Computed values

Formula & Space group & Theory & Remark & Formation energy [eV per atom] & measured \\
\hline
Au$_{8}$Zn$_{2}$Ge (gold zinc germanide) & Cm & r²SCAN & - & -0.07 & - \\
NiAs-type NbS & - & r²SCAN & - & -1.07 & - \\
C6H4Cl2MnN2 & P21/c & r2SCAN+rVV10 & - & -0.26 & - \\
Ga2Al2BP5 & R3m & r²SCAN & - & -0.44 & - \\
Na$_{4}$Al$_{3}$Si$_{3}$O$_{12}$(OCN) & Ccc2 & r²SCAN & - & -2.67 & - \\
elpasolite Cs$_{2}$NaSmCl$_{6}$ & - & r2SCAN+rVV10 & - & -2.52 & - \\
ZrTe$_{2}$ (zirconium telluride) & P-3c1 & r2SCAN+rVV10 & - & -1.03 & ZrTe2 (P-3m1): formation enthalpy -294.1 kJ/mol (powder, 298.15 K, fluorine combustion calorimetry) \\
C13H15FN2O3 & P-1 & r2SCAN+rVV10 & - & -0.23 & - \\
Mg$_{3}$NCl$_{2}$I & Pm & r2SCAN+rVV10 & - & -1.48 & - \\
Hf2Nb3TiC6 & C2/m & N12 & doubtful: it includes the strain energy of another functional's geometry & -0.77 & - \\
BaGe$_{2}$ (barium germanide) & P4$_{3}$32 & r²SCAN & - & -0.58 & - \\
double perovskite Sr$_{2}$CaWO$_{6}$ & P2$_{1}$/c & r²SCAN & - & -3.07 & - \\
HfMoSi2C4 & P3m1 & TPSS & doubtful: it includes the strain energy of another functional's geometry & 0.02 & - \\
NpVF$_{6}$ (neptunium vanadium fluoride) & Fm-3m & r2SCAN+U & - & -3.56 & - \\
CuSiAsS & R3m & DFT-LDA & - & -0.34 & - \\
Zr-Ni compound ZrNi$_{7}$ & P-6m2 & MACE-MPA-0 (machine-learned potential) & - & -0.14 & - \\
B$_{4}$Al$_{2}$PSb$_{5}$ & P3m1 & r²SCAN & - & 0.18 & - \\
SrNiS3 & P63/mmc & GGA-PBEsol & - & -0.92 & - \\
Li$_{2}$ZrF$_{6}$ (lithium zirconium fluoride) & P-31m & rVV10 & - & -3.58 & - \\
TiNbSb (titanium niobium antimonide) & Pnma & r²SCAN & - & -0.42 & - \\
CsIr$_{4}$Al$_{3}$Si (cesium iridium aluminum silicide) & P4/nmm & r2SCAN+rVV10 & - & -0.81 & - \\
Li$_{2}$GeO$_{3}$ & Cmc2$_{1}$ & r²SCAN & - & -2.13 & - \\
Sr-Pd-In compound Sr$_{3}$PdIn & C2/m & r²SCAN & - & -0.45 & - \\
OsAsP & P2/m & r²SCAN & - & -0.40 & - \\
C$_{6}$H$_{14}$Cl$_{4}$CoSb$_{2}$ & P2$_{1}$/c & SCAN+rVV10 & doubtful: it includes the strain energy of another functional's geometry & -0.20 & - \\
BSeF & P3m1 & r2SCAN+rVV10 & - & -1.42 & - \\
2H-SnS$_{2}$ & P-3m1 & optB86b-vdW & - & -0.45 & formation enthalpy -40 kcal/mol (298 K) \\
Mg-Pt-Pd compound Mg$_{2}$PtPd$_{3}$ & Cmmm & r²SCAN & - & -0.60 & - \\
PbV$_{6}$O$_{11}$ (lead vanadium oxide) & C2/m & r2SCAN+U & - & -2.39 & - \\
TiZr$_{2}$Ru$_{4}$Ge$_{2}$Si$_{2}$ & Immm & r2SCAN-L & doubtful: it includes the strain energy of another functional's geometry & -0.62 & - \\
Ba-Ag-Sn compound Ba$_{3}$Ag$_{4}$Sn$_{2}$ & C2/m & PET-OMat-S (machine-learned potential) & - & -0.40 & - \\
Al$_{4}$B$_{3}$Sb$_{3}$As$_{4}$ & R3m & r²SCAN & - & -0.04 & - \\